Computed values

Crystal	Space group	System	Functional	Remark	Result	lab value
MgCd6Se5Te2	R3m	-	DFT-PBEsol	doubtful: the gap is so narrow that the bands may be crossed or inverted	calculated direct gap E_g,dir 0.057 eV	-
NaGaO2	R-3m	+3% biaxial strain in the (0001) plane	DD-RSH-CAM	-	calculated direct gap E_g,dir 6.537 eV	-
Na2AuGaF6	C2/m	biaxial ε_∥ = +0.5%, (100) plane	DFT (r2SCAN)	-	calculated direct gap E_g,dir 3.579 eV	-
zircon-type LuVO4	I41/amd	-	hybrid DFT (HSE06)	-	calculated direct gap E_g,dir 4.482 eV	band gap 3.76 eV (optical absorption)
Mg2SiO4	P-3m1	+3.6% uniaxial strain along [11-20], other dimensions held	DFT-PBEsol	-	calculated direct gap E_g,dir 4.461 eV	unstrained Mg2SiO4 (forsterite, Pnma): band gap 8.8 eV (298 K, approximate value)
Al2Si2P3Br3	P31m	isolated sheet, 4 monolayers	sX-LDA	-	calculated direct gap E_g,dir 2.403 eV	-
LaLuCu2O2Se2	P4mm	-	TASK	-	calculated direct gap E_g,dir 2.188 eV	-
Cu2ZnGeSe4	I-4	fixed Cu2ZnSnSe4 cell	hybrid DFT (HSE06)	-	calculated direct gap E_g,dir 0.861 eV	unstrained Cu2ZnGeSe4 (I-4): band gap 1.38 eV (powder, diffuse reflectance)
ordered CdSe0.125Te0.875	Fmm2	-	hybrid DFT (HSE06)	-	calculated direct gap E_g,dir 1.465 eV	-
ScGe3O6H3	R3m	-	HSEsol	-	calculated direct gap E_g,dir 3.290 eV	-
Mg2CuInSe4	I-42m	-	DFT (r2SCAN)	-	calculated direct gap E_g,dir 1.113 eV	-
ordered Si0.5Sn0.5	P-3m1	-	PBE0	doubtful	calculated direct gap E_g,dir 1.534 eV	-
Ag3TiF7	R3m	+1% [11-20] uniaxial strain	HSE12s	-	calculated direct gap E_g,dir 3.900 eV	-
chalcopyrite AgInSe2	-	biaxial ε_∥ = +1%, (110) plane	r2SCANh	-	calculated direct gap E_g,dir 0.980 eV; energy relative to the unstrained structure 1.273 meV per atom; mean in-plane stress (negative in compression) 0.732 GPa	unstrained AgInSe2 (I-42d): band gap 1.2 eV (powder, optical band gap)
orthorhombic YAlO3	-	3 GPa	DFT-PBEsol	-	calculated direct gap E_g,dir 5.715 eV	-
Ag2SnSe2Te	Cmc21	1.5 GPa	PBE0-1/3	-	calculated direct gap E_g,dir 2.140 eV	-
PbMgSeTe	P2/m	-	hybrid DFT (HSE06)	-	calculated direct gap E_g,dir 0.872 eV	-
CdZn2Se3	P31m	fixed CdZn2S3 cell	OFR2	-	calculated direct gap E_g,dir 1.556 eV	-
Ca2ZrGeN4	P2/m	at 4 GPa	HISS	-	calculated direct gap E_g,dir 2.421 eV	-
ordered Ga0.375Al0.625As	Cm	+0.75% [001] uniaxial strain	DFT-PBEsol	-	calculated direct gap E_g,dir 0.937 eV	-
ScBi2SeS3Cl	Cm	-	hybrid DFT (HSE06)	-	calculated direct gap E_g,dir 2.870 eV	-
Ba2ScSbO6	Fm-3m	-	r2SCANh+SOC	-	calculated direct gap E_g,dir 5.179 eV	band gap 4.2 eV (powder, diffuse reflectance)
In4SnSe4	Pa-3	-	HSEsol	-	calculated direct gap E_g,dir 1.519 eV; hole effective mass m_h* harmonically averaged over directions 0.355 m_0	band gap 1.6 eV (powder, diffuse reflectance UV-visible spectroscopy)
CaSnSb2O8	Cmmm	-	QSGW	-	calculated direct gap E_g,dir 3.840 eV	-
(010)-oriented SnTaNbO6 surface	Cm	slab thickness = 7.7 Å	DFT-PBEsol	-	calculated direct gap E_g,dir 2.289 eV	-
SrGe2Se3	P-3m1	-	hybrid DFT (HSE06)	-	calculated direct gap E_g,dir 1.326 eV; hole effective mass m_h* harmonically averaged over directions 0.314 m_0	-
BaCaAg2As2	P-3m1	-	hybrid DFT (HSE06)	-	calculated direct gap E_g,dir 0.512 eV; hole effective mass m_h* harmonically averaged over directions 0.082 m_0	-
In2Al2PSbAs2	Pm	-	mBEEF	-	calculated direct gap E_g,dir 1.032 eV	-
AlCl2I	C2/m	fixed GaCl2I cell	evGW0@r2SCAN	-	calculated direct gap E_g,dir 6.983 eV	-
InAlSe3	R3c	fixed InAlS3 cell	B3LYP	-	calculated direct gap E_g,dir 2.810 eV	-
Mg6CdO7	R-3m	on the lattice of Mg6ZnO7	hybrid DFT (HSE06)	-	calculated direct gap E_g,dir 4.444 eV	-
Pb3ZrTiSnO9	Cm	-1.5% biaxial strain in the (010) plane	hybrid DFT (HSE06)	-	calculated direct gap E_g,dir 3.975 eV	-